## SnIrBr5 (space group P21), (0 0 1) face
r2SCAN results
surface formation energy: 0.03 J/m²

## MgAl4VO8 (space group R3m)
HSE06 results
largest sphere-integrated V moment magnitude: 2.16 Bohr magnetons

## TaCo2 (space group Cmmm)
r2SCAN results
crystal density: 13.30 g/cm^3
average nearest-neighbor distance: 2.517 angstrom
a-axis length: 3.659 angstrom
unit-cell edge length b: 11.41 angstrom
length of lattice vector c: 3.574 angstrom
mean nearest-neighbour (NN) distance of cobalt for a coordination number of 12: 2.591 angstrom
experiment: TaCo2 (α, MgZn2 type, P63/mmc): density = 12.73 g/cm³ (X-ray density, X-ray diffraction)

## Rb3PuBr6 (space group P21/c)
r2SCAN+rVV10 results
V/N: 38.7 Å³/atom

## CuCr2S4 (space group Fd-3m)
r2SCAN results
rate of change of the top mode's frequency with pressure: 7.4 cm-1/GPa
Gruneisen parameter of the highest phonon mode: 1.87
minimum mode Grüneisen parameter for frequencies at or above 50 cm-1: -0.2
bulk modulus of elasticity: 98 GPa

## La4O4(PO4)Cl (space group Pmn21)
r2SCAN results
E_hull: 24 meV atom⁻¹
cohesive energy: 6.56 eV/atom
crystal density: 5.40 g/cm^3

## RhAl (space group Cmme)
r2SCAN+SOC results
V/N: 13.8 Å³/atom

## Ag2GaBiGeO6 (space group C2)
PBEsol results
hole effective mass (harmonic mean over directions): 1.677 m₀
median optical transition energy: 5.784 eV

## monoclinic YNbO4(22-1)/trigonal SrMg2As2(0001)
r2SCAN+rVV10 with HSE06 band edges results
valence band offset (YNbO4 relative to SrMg2As2): -3.72 eV
conduction band offset (YNbO4 relative to SrMg2As2): -0.392 eV

## Fe9Si (space group P4/mmm), (1 0 3) face
r2SCAN results
surface formation energy: 2.36 J/m²

## Sr3GeO (space group Pnma), at 4 GPa
PBEsol results
V/N: 23.6 Å³/atom
experiment: Sr3GeO (Pnma) at ambient pressure: volume = 25.73 Å³/atom (diffraction)

## Ti3Ag (space group Pm-3m)
PBEsol results
density of electronic states g(E) within roughly 0.2 eV on either side of the Fermi level: 1.827 states/eV per atom
average electron speed at the Fermi level: 1.642 10⁵ m/s